compound  symmetry  case  functional  remark  result  measured
CNi2Rh4Sc2  I4/mmm  -  DFT-r2SCAN  -  E_above_hull 0.0 meV per atom; atomization energy per atom 5.82 eV per atom; total density of states (TDOS) at EF 0.52 per eV per atom; unrenormalized Sommerfeld coefficient γ0 11.07 mJ/(mol K²); mass per unit volume 8.84 g/cm³  -
B6Cs2H6  Fm-3m  -  DFT-r2SCAN  -  constant-volume heat capacity at 50 K 60 J/(mol K); constant-volume heat capacity at 100 K 87 J/(mol K); constant-volume heat capacity at 200 K 122 J/(mol K); constant-volume heat capacity at 298 K 165 J/(mol K); constant-volume heat capacity at 600 K 251 J/(mol K); constant-volume heat capacity at 1000 K 295 J/(mol K)  -
CoPtRhV  Pmmm  -  DFT-r2SCAN  -  E_above_hull 13 meV per atom; atomization energy per atom 5.53 eV per atom; total density of states (TDOS) at EF 0.68 per eV per atom; unrenormalized Sommerfeld coefficient γ0 6.44 mJ/(mol K²); mass per unit volume 12.69 g/cm³; energy of formation including the spin-orbit interaction -0.393 eV per atom  -
ordered GaAs0.5Sb0.5  P3m1  -  DFT-PBEsol  -  wavenumber of the lowest-lying optical phonon at the Brillouin zone centre (negative if imaginary) 40.64 cm^-1; directionally averaged linear coefficient of thermal expansion (CTE) at 300 K 6.153 ppm/K; linear thermal expansion coefficient perpendicular to the c axis at 300 K 6.236 ppm/K; linear expansion coefficient α∥c at 300 K 5.985 ppm/K; mode-averaged Grüneisen parameter at T = 300 K 0.703; CP(T = 300 K) 47.34 J/(mol K)  -
double perovskite Ba2O6RuTm  -  -  DFT-r2SCAN  -  constant-volume heat capacity at 50 K 46 J/(mol K); constant-volume heat capacity at 100 K 106 J/(mol K); constant-volume heat capacity at 200 K 173 J/(mol K); constant-volume heat capacity at 298 K 205 J/(mol K); constant-volume heat capacity at 600 K 236 J/(mol K); constant-volume heat capacity at 1000 K 244 J/(mol K)  -
GeY2  R-3  -  PET-OMat, harmonic, at constant volume, on a structure that the potential relaxed and DFT didn't  -  harmonic heat capacity at 298 K by a learned potential 72.3 J/(mol K)  -
AuRhS2  C2/c  -  DFT-r2SCAN  -  constant-volume heat capacity at 50 K 24.8 J/(mol K); constant-volume heat capacity at 100 K 48.0 J/(mol K); constant-volume heat capacity at 200 K 77.2 J/(mol K); constant-volume heat capacity at 298 K 88.0 J/(mol K); constant-volume heat capacity at 600 K 96.8 J/(mol K); constant-volume heat capacity at 1000 K 98.8 J/(mol K)  -
O9P2Sr2Ti  Cc  -  DFT-r2SCAN  -  50 K vibrational entropy 18 J/(mol K); 100 K vibrational entropy 66 J/(mol K); 200 K vibrational entropy 168 J/(mol K); 298 K vibrational entropy 253 J/(mol K); 600 K vibrational entropy 447 J/(mol K); 1000 K vibrational entropy 612 J/(mol K)  -
GaNaTe2  I4/mcm  -  r2SCAN, harmonic  -  first phonon band gap edge ratio from r2SCAN (upper/lower, 1 when there is no gap) 1.06; DFT-r2SCAN zero point energy 20.2 meV per atom; r2SCAN vibrational entropy at 298 K 180.8 J/(mol K)  -
Ce3N6Nd2Pr  C2/m  -  DFT-r2SCAN  -  E_above_hull 0.0 meV per atom; total density of states (TDOS) at EF 0.52 per eV per atom; unrenormalized Sommerfeld coefficient γ0 14.6 mJ/(mol K²); mass per unit volume 7.74 g/cm³; net moment μ_net not counting the 4f electrons of Pr and Nd 0.00 μB per formula unit  -
Cu6NiPt5  Immm  (001) facet, 5.7 Å thick film  PBEsol+DMFT  -  γ 27.83 mJ/(mol K²)  -
AgBaSe3Te  P21/m  -  r2SCAN+rVV10  -  E_above_hull 111 meV per atom; atomization energy per atom 3.44 eV per atom; total density of states (TDOS) at EF 0.20 per eV per atom; unrenormalized Sommerfeld coefficient γ0 2.82 mJ/(mol K²); mass per unit volume 6.05 g/cm³; energy of formation including the spin-orbit interaction -0.768 eV per atom  -
Co3Ga9Y2  Cmcm  -  DFT-r2SCAN  -  E_above_hull 0.0 meV per atom; atomization energy per atom 3.88 eV per atom; total density of states (TDOS) at EF 0.35 per eV per atom; unrenormalized Sommerfeld coefficient γ0 11.6 mJ/(mol K²); mass per unit volume 7.56 g/cm³  -
Cd3Ga3V  R-3m  -  PBEsol+DMFT  -  γ 7.868 mJ/(mol K²)  -
CrFe5Si2  I4/mmm  -  PBEsol+DMFT  -  γ 44.144 mJ/(mol K²)  -
BOS  Pm  -  r2SCAN+rVV10  -  E_above_hull 130 meV per atom; atomization energy per atom 5.53 eV per atom; total density of states (TDOS) at EF 0.12 per eV per atom; unrenormalized Sommerfeld coefficient γ0 0.84 mJ/(mol K²); mass per unit volume 2.34 g/cm³  -
Cu7In3:Zn (6 Zn_Cu per 28 Cu sites)  -  -  DFT-r2SCAN  -  relative formation volume -9.09 %; formation enthalpy -0.0414 eV/atom; energy relative to competing phases 0.013 eV/atom  -
Fe10GaAl5  I422  -  DFT-r2SCAN  -  E_above_hull 133 meV per atom; atomization energy per atom 4.30 eV per atom; total density of states (TDOS) at EF 0.45 per eV per atom; unrenormalized Sommerfeld coefficient γ0 16.8 mJ/(mol K²); mass per unit volume 6.27 g/cm³  -
Co2H3O9P3Pb  Cm  -  r2SCAN+U  -  constant-volume heat capacity at 50 K 58 J/(mol K); constant-volume heat capacity at 100 K 135 J/(mol K); constant-volume heat capacity at 200 K 223 J/(mol K); constant-volume heat capacity at 298 K 277 J/(mol K); constant-volume heat capacity at 600 K 365 J/(mol K); constant-volume heat capacity at 1000 K 407 J/(mol K)  -
Bi4O11Ta2  P-1  -  DFT-r2SCAN  -  50 K vibrational entropy 54 J/(mol K); 100 K vibrational entropy 148 J/(mol K); 200 K vibrational entropy 313 J/(mol K); 298 K vibrational entropy 442 J/(mol K); 600 K vibrational entropy 706 J/(mol K); 1000 K vibrational entropy 915 J/(mol K)  Bi4O11Ta2 (phase not stated): standard entropy = 449.6 J/(mol K) (298.15 K, low-temperature heat capacity)
indium monotelluride (InTe)  Fm-3m  -  DFT-PBEsol  -  directionally averaged linear coefficient of thermal expansion (CTE) at 300 K 20.67 ppm/K; mode-averaged Grüneisen parameter at T = 300 K 2.153; CP(T = 300 K) 51.74 J/(mol K); entropy (298.15 K) 99.06 J/(mol K)  InTe (I4/mcm): heat capacity = 50.68 J/(mol K) (298.15 K, adiabatic calorimetry), standard entropy = 25.26 cal/(mol K) (298 K)
Ag3GaMg2  Cmmm  -  DFT-r2SCAN  -  E_above_hull 26 meV per atom; atomization energy per atom 2.61 eV per atom; total density of states (TDOS) at EF 0.23 per eV per atom; unrenormalized Sommerfeld coefficient γ0 3.18 mJ/(mol K²); mass per unit volume 7.02 g/cm³  -
amorphous SiCaLaOx (Si:Ca:La = 61:20:19)  -  -  r2SCAN+rVV10  a learned potential made the glass  S_vib(300 K) 2.10 k_B per atom; E_ZPE 87.4 meV per atom  -
PbTi5  Cmmm  -  PBEsol+DMFT  -  γ 21.912 mJ/(mol K²)  -